DFT results

Q: What does GFN1-xTB (tight binding) give for zinc blende aluminium phosphide (+2% uniaxial deformation along [111])?
A: The volume is 21.8 Å³/atom.

Task: estimate the MACE-MPA-0+D3(BJ) (machine-learned potential) result for calcite-type magnesium carbonate.
Answer: volume 9.4 Å³/atom
In experiments on it, the volume is 9.32 Å³/atom (diffraction).

Q: What does r²SCAN+rVV10 give for CsHgSbSe3 in Cmc21?
A: The volume is 31.7 Å³/atom.

Task: estimate the r²SCAN+rVV10 result for MgGa2Te4 in R-3m.
Answer: volume 30.5 Å³/atom

Q: What does r²SCAN give for niobium subcarbide in P-3m1?
A: The volume is 14.1 Å³/atom.

Task: estimate the r²SCAN+rVV10 result for Mg2ScTaO6 in R3.
Answer: volume 10.9 Å³/atom

Q: What does r²SCAN give for NaThAu2Ge2 in P-3m1?
A: The volume is 21.8 Å³/atom.

Q: What does r²SCAN give for 2H-LiNbSe2?
A: The volume is 18.2 Å³/atom.

Task: estimate the r²SCAN+D4 result for antimony pentafluoride in C2/m.
Answer: volume 14.0 Å³/atom

Task: estimate the r²SCAN+rVV10 result for 2H-gadolinium diiodide.
Answer: volume 36.5 Å³/atom

Task: estimate the r²SCAN result for Na4LuO2F3 in R-3m.
Answer: volume 12.6 Å³/atom

Q: What does PET-MAD-S 1.6 (machine-learned potential) give for Cd2PbS3 in I-4m2?
A: The volume is 28.4 Å³/atom.

Q: What does PBEsol give for HfRuN in P3m1?
A: The volume is 13.1 Å³/atom.

Task: estimate the LDA result for TiNi2Sn in Fm-3m (at 6 GPa).
Answer: volume 12.9 Å³/atom
Measurements on TiNi2Sn (Fm-3m) at ambient pressure find a volume of 14.11 Å³/atom (diffraction).

Q: What does PBEsol give for K4H3I in Pm-3m?
A: The volume is 31.8 Å³/atom.

Q: What does r²SCAN give for Ba2PbZrO6 in P4/nbm?
A: The volume is 15.3 Å³/atom.

Q: What does r²SCAN+rVV10 give for ordered Rb3.5Na0.5ZnO3 in P-1?
A: The volume is 20.5 Å³/atom.

Q: What does LDA give for CdAlBr4 in P-3?
A: The volume is 28.8 Å³/atom.

Q: What does PBE give for Li2Pd2Sn in R-3m?
A: The volume is 16.0 Å³/atom.

Q: What does r²SCAN give for tetragonal yttrium dicarbide in I4/mmm (external pressure of 12 GPa)?
A: The volume is 12.8 Å³/atom.
Experiment gives YC2 (I4/mmm) at ambient pressure a volume of 13.95 Å³/atom (diffraction).

Task: estimate the PBE result for ordered Sn0.25Si0.25Ge0.5 in Pmm2.
Answer: volume 25.9 Å³/atom

Q: What does PBEsol give for W3Ag in Pm-3m?
A: The volume is 15.6 Å³/atom.

Q: What does r²SCAN+U give for Mn2CrO6 in P21/c?
A: The volume is 9.3 Å³/atom.

Q: What does PET-OMat-S (machine-learned potential) give for lanthanum aluminum germanide in I41md?
A: The volume is 23.7 Å³/atom.
When it is measured, the volume is 23.23 Å³/atom (diffraction).